Experiment gives AuSn (P63/mmc) a volume of 22.35 Å³/atom (diffraction). PBEsol predicts that NiAs-type AuSn has a cell volume per atom of 23 Å^3/atom.
In the lab, Tm3Cu4Sn4 (C2/m) shows a volume of 19.97 Å³/atom (diffraction). r²SCAN predicts that Tm<sub>3</sub>Cu<sub>4</sub>Sn<sub>4</sub> (space group C2/m, no. 12) has a cell volume per atom of 20 Å^3/atom.
r²SCAN+U+rVV10 gives K<sub>3</sub>Mn<sub>2</sub>Cl<sub>7</sub> (space group I4/mmm, no. 139) a formation energy from the elements of -2.0 eV/atom.
In experiments on AlP (F-43m), the band gap is 2.41 eV (zincblende, 300 K, indirect). HSE06@PBE gives zinc-blende AlP (space group F-43m) a calculated band gap E<sub>g</sub> of 2.3 eV.
PBEsol, with the gap widened to HSE06's predicts that RbSmSe<sub>2</sub> (space group R-3m, no. 166) (carriers: both) (remark: 4f levels left out) has an optical dielectric constant ε<sub>∞</sub> with the gap opened to match HSE06 of 5.0 and a static permittivity ε<sub>s</sub> (HSE06-corrected band gap) of 14.7.
r²SCAN gives TaVH3 (space group Cmme) a formation energy from the elements of -0.2 eV/atom.
PBE+D3 gives ordered Ga<sub>0.5</sub>Al<sub>0.5</sub>N (space group P3m1, no. 156) (-1% (11-20) biaxial strain) a m<sub>h</sub>* (harmonic average over directions) of 0.671 mₑ, an E<sub>strained</sub> − E<sub>unstrained</sub> of 2.778 meV per atom and an average in-plane stress (tensile positive) of -3.971 GPa.
Experimentally, Ag2O (Pn-3m) has a density of 7.14 g/cm³ (298 K) and a cohesive energy of 2.92 eV per atom (heats of formation). PBE gives cuprite-type Ag<sub>2</sub>O a ρ<sub>calc</sub> of 6.91 g/cc, an E<sub>hull</sub> (compound itself excluded from the hull) of -24 meV per atom, an atomisation energy per atom of 2.82 eV/atom and a total density of states (TDOS) at E<sub>F</sub> of 0.04 per eV per atom.
GW (G0W0 from PBE) gives BeZnS<sub>2</sub> (space group P3m1, no. 156) (-1.5% (0001) biaxial strain) a calculated band gap E<sub>g</sub> of 4.2 eV.
PBEsol predicts that AlBN<sub>2</sub> (space group R3m, no. 160) (uniaxial strain ∥ [0001]: -1%) has a lowest zone-centre optic mode frequency (negative when imaginary) of 300.2 cm⁻¹, an orientation-averaged phonon thermal conductivity at room temperature of 30.69 W m-1 K-1, a κ<sub>ph</sub>(300 K) perpendicular to the c axis of 26.32 W m-1 K-1 and an isotropic average of the lattice thermal conductivity tensor at room temperature in the absence of isotopic disorder of 31.04 W m-1 K-1.
r²SCAN predicts that LuAgTl (space group P-62m, no. 189) has a bulk modulus B<sub>0</sub> of 78 GPa.
In the lab, Rb2NiF6 (Fm-3m) shows a volume of 16.83 Å³/atom (diffraction). PBEsol predicts that Rb<sub>2</sub>NiF<sub>6</sub> (space group Fm-3m, no. 225) has a cell volume per atom of 17 Å^3/atom.